{"compound": "C6H6AgNO3S", "space_group": "P2_1/c", "system": "vacant H site, 4e Wyckoff site, (x, y, z) = (0.13, -0.01, 0.61)", "method": "r2SCAN+rVV10 with HSE06 band edges", "remark": "further charges may be stable", "0–0 transition energy for electron capture starting from charge state 0 [eV]": 1.83, "lattice relaxation energy for electron capture by the 0 charge state [eV]": 0.39, "average phonon energy for electron capture in charge state 0 [meV]": 89, "classical nonradiative multiphonon (NMP) barrier for electron capture in charge state 0 [eV]": 1.36, "emission maximum assuming radiative electron capture by a center of charge 0 [eV]": 1.45, "spectral width of the emission at T = 300 K (e⁻ capture, initial q = 0) [eV]": 0.45}
{"compound": "P63/mmc Mo2GaC(10-12) on P42/ncm AuBr(001)", "method": "r2SCAN+rVV10", "shortest nearest-neighbour distance across the interface [Å]": 2.63, "interface dipole potential [eV]": -0.961}
{"compound": "zinc-blende aluminum phosphide", "space_group": "F-43m", "experimental value": "band gap 2.42 eV (cubic)", "method": "HSE06, without spin-orbit coupling", "calculated absorber band gap in the cell [eV]": 2.29}
{"compound": "Ba2AuBi", "space_group": "Fm-3m", "method": "r2SCAN+rVV10", "modulus of elasticity in shear [GPa]": 17, "tensile modulus [GPa]": 45}
{"compound": "Pt3Co5Pd2", "space_group": "P3m1", "method": "mTASK", "magnetization M [Bohr magnetons per atom]": 1.20}
{"compound": "Y5S6", "space_group": "C2/m", "method": "r2SCAN meta-GGA", "44 component of the elastic stiffness tensor in Voigt notation [GPa]": 65.9, "55 component of the elastic stiffness tensor in Voigt notation [GPa]": 65.7, "66 component of the elastic stiffness tensor in Voigt notation [GPa]": 50.3, "15 component of the elastic stiffness tensor in Voigt notation [GPa]": -22.9, "25 component of the elastic stiffness tensor in Voigt notation [GPa]": 22.1, "35 component of the elastic stiffness tensor in Voigt notation [GPa]": -0.5}
{"compound": "CsNdO2", "space_group": "R-3m", "experimental value": "CsNdO2 (β-RbScO2 type, P-6m2): density 6.28 g/cm³ (powder)", "method": "GGA-PBEsol", "D_calc [g cm⁻³]": 6.683, "average nearest-neighbor distance [Å]": 2.551, "length of lattice vector a [Å]": 3.615, "c-axis lattice parameter [Å]": 20.36, "⟨d⟩ from the Cs site to its 6 NNs [Å]": 3.073}
{"compound": "Sc2Cu6Al", "space_group": "P-3m1", "method": "r2SCAN meta-GGA", "Sc 3d PDOS at EF (states/eV/Sc atom)": 0.83, "Cu 3d PDOS at EF (states/eV/Cu atom)": 0.10, "Al 3p PDOS at EF (states/eV/Al atom)": 0.43}
{"compound": "TlCoVS3", "space_group": "P2_1/m", "method": "r2SCAN meta-GGA", "Tl 6s PDOS per atom integrated over occupied states": 1.9, "barycentre of the filled part of the Tl 6s band referenced to the valence band edge Ev [eV]": -5.08, "Tl 6p PDOS per atom integrated over occupied states": 0.9, "Co 3d PDOS per atom integrated over occupied states": 7.6, "barycentre of the filled part of the Co 3d band referenced to the valence band edge Ev [eV]": -2.85, "V 3d PDOS per atom integrated over occupied states": 3.7}
{"compound": "ZrNiPt2", "space_group": "I4/mmm", "method": "r2SCAN meta-GGA", "DOS(EF) (with SOC) [per eV per atom]": 0.45, "cohesive energy Ec including the spin-orbit interaction [eV/atom]": 5.97}
{"compound": "GaAlPAs", "space_group": "R3m", "system": "uniaxial strain ε = -2% along [0001]", "method": "PET-MAD-S 1.6+D3(BJ) (machine-learned potential)", "lowest ω_opt(Γ) (< 0 if imaginary) [1/cm]": 70.69}
{"compound": "FeInF5", "space_group": "Immm", "method": "r2SCAN+U", "calculated smallest direct band-gap energy Eg,dir [eV]": 2.48}
{"compound": "La2Ta3O8S2", "space_group": "Pnnm", "system": "vacant Ta site, 4e Wyckoff site, (x, y, z) = (0, 0, 0.29)", "method": "r2SCAN with HSE06 band edges", "remark": "Its formation energy is below zero at every Fermi level, so either the crystal takes up this defect in bulk, or a competing phase that would limit it isn't listed", "0–0 transition energy for electron capture starting from charge state +1 [eV]": 1.15, "lattice relaxation energy for electron capture by the +1 charge state [eV]": 0.35, "average phonon energy for electron capture in charge state +1 [meV]": 30, "lower limit of the Huang-Rhys parameter for electron capture at q = +1": 11.7, "classical nonradiative multiphonon (NMP) barrier for electron capture in charge state +1 [eV]": 0.45, "emission maximum assuming radiative electron capture by a center of charge +1 [eV]": 0.80}
{"compound": "CaLa4N4", "space_group": "I4/m", "method": "r2SCAN meta-GGA", "remark": "metallic, and in good metals electrons carry most of the heat", "ratio of bulk modulus to shear modulus": 1.66, "longitudinal speed of sound [km s⁻¹]": 4.99, "vt [km s⁻¹]": 2.89, "mean sound velocity vm [km s⁻¹]": 3.20, "characteristic Debye temperature Θ [K]": 349, "minimum phonon thermal conductivity [W/m·K]": 0.80}
{"compound": "NdPt2SiGe", "space_group": "I4mm", "method": "GGA-PBEsol", "length of lattice vector a [Å]": 4.189, "c-axis lattice parameter [Å]": 10.19, "D_calc [g cm⁻³]": 11.80, "average nearest-neighbor distance [Å]": 2.577, "shortest Si–neighbor distance in the first coordination shell [Å]": 2.426, "longest Si–neighbour distance in the first coordination sphere [Å]": 2.427}
{"compound": "As2TeSe2", "space_group": "C2/m", "system": "hole-type charge carriers", "method": "r2SCAN + spin-orbit coupling", "remark": "The undoped crystal's own electrons and holes change the coefficient by 10 μV/K or more up to 10¹⁸ per cm³ at 600 K and up to 10¹⁹ at 900 K, and the second set's often at heavier doping and lower temperature too. Those values, of which some even have their sign reversed, hang on the gap, and on giving electrons and holes the same relaxation time. r2SCAN usually makes a gap too narrow. HSE06 gives these bands a gap of 0.91 eV", "maximum PF/τ at 300 K [×10¹⁰ W/(m K² s)]": 12, "maximum PF/τ at 600 K [×10¹⁰ W/(m K² s)]": 29, "maximum PF/τ at 900 K [×10¹⁰ W/(m K² s)]": 44}
{"compound": "ScMgZn2", "space_group": "Cmcm", "method": "r2SCAN meta-GGA", "bulk resistivity times mean free path along the axis where the product is largest [×10⁻¹⁶ Ω m²]": 18.4}
{"compound": "ytterbium(II) chloride", "space_group": "Pbca", "experimental value": "a = 6.7, b = 13.18, c = 6.96 Å (diffraction, on the paper's own axes)", "method": "PBE+D3", "length of lattice vector a [Å]": 6.616, "b [Å]": 12.897, "c-axis lattice parameter [Å]": 6.889}
{"compound": "Sc6Mn3AlGa2C3", "space_group": "C2/m", "method": "r2SCAN meta-GGA", "D_calc [g cm⁻³]": 4.650, "average nearest-neighbor distance [Å]": 2.223, "length of lattice vector a [Å]": 9.773, "b [Å]": 6.411, "c-axis lattice parameter [Å]": 7.400, "conventional-cell β [°]": 101.1}
{"compound": "CoVS3", "space_group": "P2_1/m", "method": "r2SCAN+rVV10", "ratio of bulk modulus to shear modulus": 1.39, "longitudinal speed of sound [km s⁻¹]": 5.99, "vt [km s⁻¹]": 3.63, "mean sound velocity vm [km s⁻¹]": 4.01, "characteristic Debye temperature Θ [K]": 480, "minimum phonon thermal conductivity [W/m·K]": 1.2}
{"compound": "Sr8PdCu2", "space_group": "C2/m", "method": "r2SCAN+rVV10", "absolute value of eQV_zz/h at the copper nucleus [MHz]": 14.5, "highest Cu NQR frequency [MHz]": 8.37}
{"compound": "ScPtIn", "space_group": "P-62m", "method": "r2SCAN meta-GGA", "density of states at the Fermi level [per eV per atom]": 0.75}
{"compound": "Y2IrAu3Al4", "space_group": "P-4m2", "method": "r2SCAN meta-GGA", "CIELAB lightness L*": 76, "CIELAB a*": 4, "b*": 6, "chroma in the CIE L*a*b* colour space": 7}
{"compound": "Rb3K3SrI8", "space_group": "R-3m", "method": "r2SCAN+rVV10", "calculated smallest direct band-gap energy Eg,dir [eV]": 4.59, "calculated band-gap energy (incl. SOC) [eV]": 4.27}